Reported measurements

composition, source, unit cell volume [Å³]
"CoO(OH) (heterogenite, P63/mmc, Z = 2)", experimental, 62.15
"LiNbO3 (R3c, hexagonal axes, Z = 6, single crystal, congruent composition, Li/Nb = 0.944)", experimental, 318.4
"CoGa2O4 (spinel, Fd-3m, Z = 8, single crystal)", experimental, 577.2
"Y3Os8B6 (Fmmm, Z = 4, single crystal, 295 K, single-crystal X-ray diffraction)", experimental, 922.5
"Zn4B6SeO12 (I-43m, 46 atoms per cell, 280 K, diffraction)", experimental, 453.7
"LiInCr4O8 (cubic breathing pyrochlore spinel, F-43m, Z = 4, powder, 298 K, XRD Rietveld refinement)", experimental, 593.5
"Ca3Cr2Si3O12 (Ia-3d, Z = 8, diffraction)", experimental, 1727
"CdI2 (Cd(OH)Cl type (C27), P63mc, Z = 2)", experimental, 212.8
"Gd (P63/mmc, 2 atoms per cell)", experimental, 66.21
"Na2LiYSi6O15 (Cmce, Z = 8, diffraction)", experimental, 2648
"Ba3Al2Cu2F16 (P21, 46 atoms per cell, diffraction)", experimental, 621.3
"NdB6 (Pm-3m, 7 atoms per cell, 260 K, X-ray diffraction)", experimental, 70.25